First-principles data

## Pt5 Ta1 (#12)
DFT (r2SCAN) results
incompressibility: 274 GPa

## Co1 La1 N3 (#14)
DFT (r2SCAN) results
incompressibility: 60 GPa

## Ca1 Ga4 O7 (#15)
DFT (r2SCAN) results
incompressibility: 114 GPa

## Ge1 Ir3 (#221), on the lattice of Ni3Ge
HISS results
incompressibility: 998 GPa

## Rh2 Si2 Tb1 (#139)
DFT (r2SCAN) results
incompressibility: 166 GPa

## C2 Ga1 Ta4 Zn1 (#187)
DFT (r2SCAN) results
incompressibility: 201 GPa

## BeSnSb2 (I-42d)
PET-OMAD-S (machine-learned potential) results
incompressibility: 50 GPa

## La3 S4 (#166)
rVV10 results
incompressibility: 38 GPa
expt.: La3 S4 (I-43d): bulk modulus 74 GPa

## Al1 Ga2 Ge2 Ir1 Sc3 (#38)
DFT (r2SCAN) results
incompressibility: 114 GPa

## strontium plumbate (#221)
MACE-MPA-0 (machine-learned potential) results
incompressibility: 111 GPa

## Na8Se3O (Pm-3m)
DFT-LDA results
incompressibility: 32 GPa

## Hf2FeSi2 (C2/m)
DFT (r2SCAN) results
incompressibility: 154 GPa

## Ce1 Cs1 Li1 S3 (#11)
r2SCAN+rVV10 results
incompressibility: 29 GPa

## Cu1 Ir2 Ni1 (#99)
DFT (r2SCAN) results
incompressibility: 249 GPa

## Co3 Pd4 Ru1 Si4 (#121)
DFT (PBEsol) results
incompressibility: 205 GPa

## Na13 Nb4 O17 (#2)
DFT (r2SCAN) results
incompressibility: 70 GPa

## SrIr2O6 (P-31m)
DFT (r2SCAN) results
incompressibility: 105 GPa

## Co3 Ir1 Ti4 (#166)
DFT (r2SCAN) results
incompressibility: 181 GPa

## S4 Te1 Tl2 (#12)
rev-vdW-DF2 results
incompressibility: 20 GPa

## Cu2 Y3 Zn4 (#12)
DFT (PBEsol) results
incompressibility: 73 GPa

## SrPt4B4 (I4/m)
DFT (r2SCAN) results
incompressibility: 182 GPa

## Al2 O7 V2 (#15)
r2SCAN+U results
incompressibility: 137 GPa

## C32H26N2O4 (P-1)
HSE06+D3(BJ) results
remark: doubtful: the cell isn't fully relaxed
incompressibility: 12 GPa

## Ag5 Cl2 S4 V1 (#38)
DFT (r2SCAN) results
incompressibility: 52 GPa

## B2 O5 Si1 (#4)
r2SCAN+rVV10 results
incompressibility: 29 GPa

## Ge3 Ti4 W1 (#140)
DFT (r2SCAN) results
incompressibility: 165 GPa

## ZrV5Au2 (P-4m2)
PET-OMat-S (machine-learned potential) results
incompressibility: 154 GPa

## aluminium fluoride (#129)
DFT (r2SCAN) results
incompressibility: 118 GPa
expt.: AlF3 (R-3c): bulk modulus 53.06 GPa (powder, 295 K, diamond-anvil X-ray diffraction)

## Ga3 In1 S2 Te2 (#156)
PET-OMat-S+D3(BJ) (machine-learned potential) results
incompressibility: 26 GPa

## Ag1 Au4 Ca3 (#123)
DFT (r2SCAN) results
incompressibility: 64 GPa

## cubic magnesium silicide
DFT (r2SCAN) results
incompressibility: 58 GPa
expt.: bulk modulus 55 GPa (Voigt average from measured stiffnesses)

## La1 Ni2 Si2 Ta1 (#164)
DFT (r2SCAN) results
incompressibility: 133 GPa